We ran HSE06 hybrid DFT on the palladium sulfide PdS₂ (P2₁/c) and found that its calculated E_g (direct) is 1.93 eV.

When C₉H₆BrNO (P2₁/c) is calculated with HSE06 hybrid DFT, the calculated E_g (direct) is 3.95 eV and the calculated band gap with SOC is 3.95 eV.

When ZnSO4 (Pmn21) is calculated with HSE06 hybrid DFT, the calculated E_g (direct) is 6.38 eV and the calculated band gap with SOC is 6.23 eV.

We ran r2SCAN+rVV10 on RbCaAs (P4/nmm) and found that its calculated E_g (direct) is 2.03 eV.

We ran GGA-PBEsol on the thallium vanadium sulfide Tl₃VS₄ (I-43m) and found that its calculated E_g (direct) is 1.86 eV. Experimentally, Tl3VS4 (I-43m) has an optical gap of 1.8 eV (optical transmittance edge).

When FeCrV2O8 (C2/m) is calculated with HSE06 hybrid DFT, the calculated E_g (direct) is 3.03 eV.

We ran HSE06 hybrid DFT on LiMn(CO₃)₂ (P-1) and found that its calculated E_g (direct) is 3.05 eV.

We ran HSE06 hybrid DFT on InP (P42/mnm) and found that its calculated E_g (direct) is 1.55 eV and its calculated band gap with SOC is 1.52 eV. When InP (F-43m) is measured, the band gap is 1.42 eV. When InP (zincblende, F-43m) is measured, the band gap is 1.34 eV (300 K, direct).

We ran HSE06 hybrid DFT on AgNiGaF6 (P-31c) and found that its calculated E_g (direct) is 4.32 eV.

We ran r2SCAN meta-GGA on the calcium tantalum oxide Ca₃Ta₂O₈ (I4₁/a) and found that its calculated E_g (direct) is 4.75 eV and its calculated band gap with SOC is 4.71 eV.

We ran HSE06 hybrid DFT on the titanium tin chloride TiSnCl₆ (C2/m) and found that its calculated E_g (direct) is 1.74 eV, its calculated band gap with SOC is 1.68 eV and its calculated direct band gap with SOC is 1.73 eV.

We ran r2SCAN+U on Co2IrO6 (P42/mnm) and found that its calculated E_g (direct) is 0.27 eV.

When intermetallic Ta₂Ru₄ZnSn (I4₁/amd) is calculated with HSE06 hybrid DFT, the calculated E_g (direct) is 0.26 eV, the volumetric mass density is 13.11 g/cm³ and the decomposition energy (negative if stable) is -132 meV/atom.

We ran HSE06 hybrid DFT on claudetite I (As₂O₃) and found that its calculated E_g (direct) is 5.23 eV and its calculated band gap with SOC is 5.01 eV. When it is measured, the band gap is 4.0 eV (monoclinic).

When c-Na₃PS₄ is calculated with HSE06 hybrid DFT, the calculated E_g (direct) is 3.39 eV and the calculated band gap with SOC is 3.38 eV. Measurements on Na3PS4 (P-421c) find a band gap of 4.05 eV (powder, UV-vis diffuse reflectance).

When Sr₃Fe₃NbSi₂O₁₄ (P321) is calculated with HSE06 hybrid DFT, the calculated E_g (direct) is 4.31 eV.